Calculated properties

MnPdAs (P-62m, hexagonal); r²SCAN; D_calc 8.11 g/cm3; atomization energy per atom 3.83 eV atom⁻¹
RbAu3Se2 (P-3m1, trigonal); r²SCAN; D_calc 7.78 g/cm3; energy above the convex hull of competing phases -23 meV/atom; atomization energy per atom 3.18 eV atom⁻¹
HgCdGeTe4 (I-4, tetragonal); r²SCAN with spin-orbit coupling; fraction of the CBM spin texture along a single axis (r2SCAN) 50 %; overall single-axis fraction of the CBM spin texture (r2SCAN) 50 %; valley splitting at the valence band maximum (r2SCAN) 0.000 meV
rhombohedral Bi2Se3 (R-3m); HSE06; calculated lowest direct bandgap 0.88 eV [experiment: band gap = 0.3 eV (298 K)]
BN (F-43m, cubic), +1.5% isotropic strain within the (001) plane; HSE06@PBE; calculated minimum direct band gap 10.26 eV [experiment: BN (hexagonal (h-BN), P63/mmc): smallest direct gap = 6.4 eV (film, 300 K, photocurrent spectroscopy)]
TiWO4 (C2/m, monoclinic), wavelength: 633, thickness: 200; PBEsol; CIELAB chroma 11; fraction of incident solar radiation absorbed by a flat surface 68 %; T_vis (daylight, 200 nm thick film) 13 %; width of the energy window where the principal components of Re ε differ in sign 0.19 eV; polarization contrast in reflectance at 633 nm 8 points
TlPbSe2 (Cmmm); r²SCAN; lowest Γ-point optical vibrational wavenumber 31 1/cm; ω_max(Γ) without LO-TO splitting 151 1/cm
CeIr (Cmcm, orthorhombic); r²SCAN; minimum eigenvalue of the electron-phonon resistivity tensor ρ_e-ph at 300 K 14.65 μΩ cm